C18H19N (C2, no. 5) was studied in r2SCAN+rVV10, where its Pugh ratio (K/G) equals 2.35, its speed of longitudinal sound waves equals 3.67 km/s, its transverse speed of sound equals 1.91 km/s, its mean sound velocity vm equals 2.14 km/s, its Debye temperature (ΘD) equals 309 K and its minimum lattice contribution to the thermal conductivity equals 0.98 W/m·K.

Within r2SCAN, AsCa2PPbSn (P4mm, no. 99) (superlattice period 1 + 1) is found to have a calculated bandgap of 0.00 eV.

PtNi3 (R-3m) was studied in HSE12, where its N(E) within ~0.4 eV of EF equals 0.300 states/eV per atom, its spin polarisation near the Fermi level equals -46.22 % and its highest spin magnetic moment among all atomic sites equals 1.258 μ_B.

Within r2SCAN+U, PbFe2(AsO4)2(OH)2 (C2/m) is found to have a volume of 11.6 Å³/atom. In experiments on it, the volume is 11.50 Å³/atom (diffraction).

Within r2SCAN, SrAu10In (Pmmm) is found to have an ε2^inter(0.5 eV) of 99, an ε2^inter(0.75 eV) of 64, an ε2^inter(1 eV) of 37, an ε2^inter(1.25 eV) of 23, an ε2^inter(1.5 eV) of 16 and an ε2^inter(2 eV) of 13.

Ag2AsCuS4 (I-4, no. 82) was studied in r2SCAN, where its effective hole mass parallel to the ab plane equals 0.93 m_e and its hole effective mass along the c axis equals 0.96 m_e.

Within r2SCAN, YScCu (Pnma) is found to have a C_abs/V of a small sphere in water (400–700 nm) of 21 μm²/μm³ and a C_abs/V of a small sphere in water (700–1350 nm) of 5.4 μm²/μm³.

Within r2SCAN+rVV10, the (1 1 0) Ni3Sb4Zr3 surface (I-43d, no. 220) (different cut, spin-unpolarized) (remark: may be polar) is found to have a surface formation energy of 1.70 J m-2.